Simulation summary

Formula & Space group & Case & Functional & Remark & Energy of formation [eV per atom] & experiment \\
\hline
FeRh2Sb & I4/mmm & - & GGA-PBEsol & - & -0.21 & - \\
Ba2ZnS3 & No. 36 & non-spin-polarized & r²SCAN & - & -1.78 & - \\
HfTi2S6 & No. 12 & - & rev-vdW-DF2 & - & -1.54 & - \\
ZrSi2 & Cmcm & - & HSE & - & -0.71 & formation enthalpy -159 kJ/mol (C49, 298 K) \\
WTeO6 & No. 123 & - & TPSS & doubtful: it includes the strain energy of another functional's geometry & -1.37 & - \\
Sr2Au2PAs & No. 187 & - & PBEsol+D3 & - & -0.96 & - \\
titanium(IV) oxide (TiO2) & No. 63 & - & r²SCAN & - & -3.32 & TiO2 (rutile, P42/mnm): formation enthalpy -945 kJ/mol (298 K) \\
thortveitite-type cadmium pyrovanadate & - & - & r2SCANh & - & -2.18 & - \\
SrCa2YSe4 & P2/m & - & r2SCAN+rVV10 & - & -2.24 & - \\
HfNi4Al3 & P4/mmm & - & LDA & - & -0.63 & - \\
GdPd3 & Pm-3m & - & GGA-PBEsol & - & -0.85 & formation enthalpy -319 kJ/mol (powder, direct synthesis calorimetry) \\
V2Hf2S5Se3 & Pm & - & rev-vdW-DF2 & - & -1.18 & - \\